DFT results

## NpOS (P4/nmm)
r²SCAN results
interband ε2 (3 eV): 6.6
interband ε2 (5 eV): 4.1

## YIr2Ga2 (P4/nmm)
r²SCAN results
states at Fermi level with spin-orbit coupling: 0.43 per eV per atom

## ZnSe (Fm-3m), holes
HSE06 + SOC results
highest power factor over relaxation time (300 K): 59 ×10¹⁰ W/(m K² s)
highest power factor over relaxation time (600 K): 120 ×10¹⁰ W/(m K² s)
highest power factor over relaxation time (900 K): 140 ×10¹⁰ W/(m K² s)

## NaZnCl$_3$ (No. 36)
r²SCAN+D3(BJ) results
lowest optical phonon at the zone centre (negative if imaginary): 29.47 cm⁻¹
mean electronic relative permittivity: 2.664
long-wavelength refractive index (mean over directions): 1.632

## NiAl(110) on Ga2O3(010) (β-gallia structure)
r²SCAN+rVV10 results
spacing: 1.97 Å

## cubic GeTe (Fm-3m)
r²SCAN results
shear modulus: 45.8 GPa
Young's modulus: 106 GPa
lab value: GeTe (R3m): shear modulus = 20 GPa (resonant ultrasound spectroscopy at room temperature); GeTe (rhombohedral, R3m): Young's modulus = 58.5 GPa (ceramic, 300 K, derived from ultrasonic sound velocities)

## Cu3InS4 (I-42m)
r²SCAN results
plasma frequency: 3.58 eV
rms Fermi velocity: 3.50 ×10⁵ m/s
resistivity times mean free path: 15.0 ×10⁻¹⁶ Ω m²
lowest plasma frequency: 3.42 eV
highest plasma frequency: 3.87 eV
resistivity times mean free path along best axis: 13.3 ×10⁻¹⁶ Ω m²

## Ba2LaWO6 (C2/m)
r²SCAN+U shifted to the HSE06 gap results
calculated onset above band gap: 1.50 eV
onset of direct absorption at 10 per μm: 2.61 eV
direct absorption at 589 nm: 0.15 per μm
efficiency of an ideal solar cell 0.5 μm thick by direct absorption: 6.5 %

## GaSb, Br migration by the interstitial mechanism, zinc-blende, charge +1
RPA+ on r²SCAN's orbitals results
remark: The final single points moved r2SCAN's barrier by -0.14 eV, so it depends on the k-points, or on which electronic state a run finds; not checked against measurements
migration barrier (in all three dimensions): 1.17 eV

## Li6MnFe2O6 (C2/m)
r²SCAN+U results
energy above hull: 63 meV/atom
density: 3.74 g/cm³

## Fe$_2$Pt$_3$(101) surface (No. 43), Pt termination above FePt
r²SCAN results
work function: 5.03 eV

## olivine-type Na$_2$BeF$_4$
r²SCAN results
nearest neighbours (Be–F): 1.54 Å
nearest neighbours (Na–F): 2.23 Å

## tetragonal Ca$_4$P$_2$O (110)/trigonal SrZn$_2$As$_2$ (10$\bar{1}$1) junction
r²SCAN+rVV10 results
work of separation: 1.04 J/m²
shortest distance across: 2.33 Å
interface dipole: -1.72 eV

## C$_9$H$_9$N$_3$O$_2$ (No. 2)
r²SCAN+rVV10 results
mean Bader basin volume (C): 9.4 Å³
mean Bader basin volume (H): 6.0 Å³
mean Bader basin volume (O): 16.4 Å³
mean Bader basin volume (N): 10.5 Å³

## AgSCN(010) surface (No. 15), S termination above C, from the bulk band edges
HSE results
surface electron affinity: 3.14 eV

## melt-quenched amorphous germanium-tellurium-selenium (26 at.% Ge, 36 at.% Te and 38 at.% Se)
r²SCAN+rVV10 results
remark: a learned potential made the glass; this method failed its lab check; its conductivities tend to be low
Allen-Feldman thermal conductivity (600 K): 0.128 W/(m K)

## Ba2MgF6 (I4/mmm), +1.5% biaxial strain in the (001) plane, other dimensions held
GGA-PBEsol results
static permittivity: 22.2

## MgPd$_5$Au$_2$ (No. 139)
r²SCAN results
plasma frequency: 5.66 eV
rms Fermi velocity: 5.62 ×10⁵ m/s
resistivity times mean free path: 10.3 ×10⁻¹⁶ Ω m²
lowest plasma frequency: 5.14 eV
highest plasma frequency: 5.90 eV
resistivity times mean free path along best axis: 9.12 ×10⁻¹⁶ Ω m²

## Ba$_2$SrNb$_2$As$_4$ (No. 12)
r²SCAN results
volume: 28.9 Å³/atom

## LuCo3 (R-3m)
PBE+D3 results
energy of formation: -0.23 eV/atom

## Cu2CdO4 (I41/amd)
r²SCAN + SOC results
remark: The undoped crystal's own electrons and holes change the coefficient by 10 μV/K or more up to 10¹⁹ per cm³ at 600 K and up to 10²⁰ at 900 K, and the second set's often at heavier doping and lower temperature too. Those values, of which some even have their sign reversed, hang on the gap, and on giving electrons and holes the same relaxation time. r2SCAN usually makes a gap too narrow. HSE06 gives these bands a gap of 2.40 eV
undoped conductivity over relaxation time (a, 600 K): 0.016 ×10¹⁸ per Ω m s
undoped conductivity over relaxation time (a, 900 K): 0.37 ×10¹⁸ per Ω m s
undoped conductivity over relaxation time (c, 600 K): 0.0038 ×10¹⁸ per Ω m s
undoped conductivity over relaxation time (c, 900 K): 0.078 ×10¹⁸ per Ω m s

## SiPN3 (Cc)
HSE results
electronic permittivity: 3.84
refractive index: 1.96
birefringence: 0.116
reflectance below the gap: 0.105
electronic polarisability: 6.51 Å³ per formula unit

## BiMgO(PO$_4$) (No. 14)
r²SCAN results
energy of formation: -2.37 eV/atom

## Pd13Te2 (P-1)
r²SCAN results
shear modulus: 30 GPa
Young's modulus: 85 GPa